DFT results

| Formula | Space group | Case | experimental value | Method | Remark | Result |
|---|---|---|---|---|---|---|
| BaLa3O4N | Cmc21 | - | - | PBE | - | average volume per atom 18.8 Å³ per atom |
| C15 ZrMo2 | Fd-3m | - | - | r2SCAN | - | −ΔE_rxn for F2 uptake 9.92 eV per molecule; F2 mass uptake (step 1) 26.8 % |
| tetragonal CaCl2F8 | P4/nbm, No. 125 | - | - | r2SCAN | - | calculated minimum vertical gap between the valence and conduction bands 3.75 eV |
| monoclinic Lu2Cu2Se3S | P2_1/m, No. 11 | - | - | r2SCAN+D4 | - | total magnetic moment per atom 0.00 μ_B/atom |
| HgZnO2 | P3m1 | N substituting for O (4-fold site), 1 in 18 | - | WC | - | calculated E_gap (HOMO-LUMO) 0.000 eV |
| tetragonal Mn3Ni4Al | P4/mmm, No. 123 | - | - | r2SCAN | - | compression modulus 158 GPa |
| orthorhombic SnClF | Pnma, No. 62 | - | - | HSE06 | - | calculated minimum vertical gap between the valence and conduction bands 4.32 eV |
| trigonal InAuPdSb | P3m1, No. 156 | on the lattice of InAuCuSb | - | PBEsol | - | density of states within about 0.2 eV of the Fermi energy 0.408 states/eV per atom; ⟨vF⟩ 7.746 10⁵ m/s; direction-averaged Drude plasma frequency 6.218 eV; basal-plane Drude plasma energy ħω_p 6.846 eV; c-axis Drude plasma frequency 4.718 eV; orientationally averaged ρλ figure of merit 11.73 10⁻¹⁶ Ω m² |
| GaAs | - | +2.4% uniaxial strain along [110] | unstrained GaAs (F-43m): volume = 22.59 Å³/atom (diffraction) | PET-OMAD-S (machine-learned potential) | - | average volume per atom 23.0 Å³ per atom |
| +1%-strained Al26Ga20B2N48 containing Ge as an impurity | - | - | - | VASP (PBEsol, Makov-Payne) | - | (+/−) CTL depth -0.713 eV; U (correlation energy) 1.52 eV |
| CsCl-type HfRu | - | - | volume = 16.90 Å³/atom (diffraction) | optB88-vdW | - | average volume per atom 16.9 Å³ per atom |
| hexagonal K6HgSe4 | P6_3mc, No. 186 | - | - | r2SCAN+rVV10 | - | calculated minimum vertical gap between the valence and conduction bands 1.70 eV |
| tetragonal LiReNiAl3 | P4mm, No. 99 | - | - | r2SCAN+rVV10 | - | largest atomic magnetic moment 0.32 μ_B; Js 0.00 T; magnitude of the spin polarization at the Fermi level 0.0 %; energy change from FM to the most stable non-FM ordering -14 meV per magnetic atom |
| ScBi | Fm-3m | on the lattice of ScSb | - | PBE | - | C44 20.47 GPa; ν_VRH 0.302; polycrystalline longitudinal sound velocity 3.931 km s⁻¹; speed of sound (shear waves, polycrystal) 2.095 km s⁻¹; Debye temperature from elastic wave velocities 236.9 K |
| cubic Cs2KAs | P2_13, No. 198 | - | - | PBE | - | ρ_calc 3.51 g cm⁻³; cohesive energy (E_coh) 1.53 eV/atom |
| Tl2EuF8 | I4/mmm | - | - | r2SCAN+rVV10 | the magnetic order is undecided | largest atomic magnetic moment 6.20 μ_B; Js 0.45 T; magnitude of the spin polarization at the Fermi level 82 %; energy change from FM to the most stable non-FM ordering 0.0 meV per magnetic atom |